Mg<sub>3</sub>PBr<sub>3</sub> (space group Pm, #6), cell parameters taken from Mg<sub>3</sub>PCl<sub>3</sub> by r²SCAN → lowest optical phonon at the zone centre (negative if imaginary) 41.20 cm⁻¹, mean electronic relative permittivity 3.654, long-wavelength refractive index (mean over directions) 1.912
CaInI<sub>3</sub> (space group Cmcm, #63), ion: Mn2+ by a hybrid's calculation of manganese's light (HSE06 ΔSCF on r²SCAN+U's structure, scaled to measurement) → energy of Mn²⁺'s emission 2.02 eV
Mo<sub>6</sub>RuAlC<sub>4</sub> (space group P-6m2, #187) by PET-MAD-S 1.6 (machine-learned potential) → bulk modulus 251 GPa
AgIn<sub>3</sub>As<sub>2</sub>Se<sub>2</sub> (space group P-4m2, #115) by r²SCAN+rVV10 → rms displacement at 298 K (Ag, c) 0.220 Å, rms displacement at 298 K (Ag, perpendicular to c) 0.209 Å, rms displacement at 298 K (In, c) 0.123 Å, rms displacement at 298 K (In, perpendicular to c) 0.116 Å, rms displacement at 298 K (As, c) 0.112 Å, rms displacement at 298 K (As, perpendicular to c) 0.107 Å
LiOsO<sub>2</sub>F<sub>2</sub> (space group P2<sub>1</sub>/c, #14) by r²SCAN → field gradient Vzz (Li) 0.057 ×10²¹ V/m², quadrupole coupling size (Li) 0.055 MHz, highest NQR line (Li) 0.028 MHz
Zn<sub>2</sub>TiO<sub>4</sub> (space group Imma, #74) by r²SCAN+SOC → undoped conductivity over relaxation time (a, 900 K) 8.1e-05 ×10¹⁸ per Ω m s, undoped conductivity over relaxation time (b, 900 K) 6e-05 ×10¹⁸ per Ω m s, undoped conductivity over relaxation time (c, 900 K) 3.7e-05 ×10¹⁸ per Ω m s
Ba2Ag15Ga2 (space group R-3m) by r²SCAN → electrons per atom (filled shells, Ga 4p) 2.5, band centre from the Fermi level (filled shells, Ga 4p) -2.98 eV
DyBiSbAsSe6 (space group P21/m) by r²SCAN+rVV10 → energy of formation -0.71 eV/atom